Simulation summary

| formula | symmetry | case | observed | theory | atomic volume [Å^3/atom] |
|---|---|---|---|---|---|
| CNpO5Rb | Pmn2_1, orthorhombic | - | - | r²SCAN | 17.8 |
| BrInO3Te | Pnma, orthorhombic | - | - | r²SCAN+rVV10 | 17.9 |
| Ca2InRh2 | C2/c, monoclinic | - | - | r²SCAN | 22.2 |
| Ac3AgHg2 | Cmmm | - | - | r²SCAN | 32.1 |
| Ga4La2Rh3Zn | P-4m2, tetragonal | - | - | r²SCAN | 19.1 |
| In2Al3P5 | R3m | +1.5% biaxial strain in the (10-10) plane | - | GFN1-xTB (tight binding) | 23.8 |
| Co2PdSc4Zn | R-3m, rhombohedral | (0001)-layered antiferromagnetic order | - | GGA-PBEsol | 16.1 |
| GeHfNSc6 | F-43m, cubic | - | - | MS-B86bl | 20.5 |
| B3Ru2 | P6_3/mmc, hexagonal | - | volume = 9.36 Å³/atom (diffraction) | r²SCAN | 9.3 |
| Na2NpO6Ti | P4mm, tetragonal | - | - | r²SCAN | 13.2 |
| Bi3F4O4Sb | Cm, monoclinic | - | - | vdW-DF3-opt1 | 14.5 |
| Y4NiGa | P21/m | - | - | r²SCAN | 26.2 |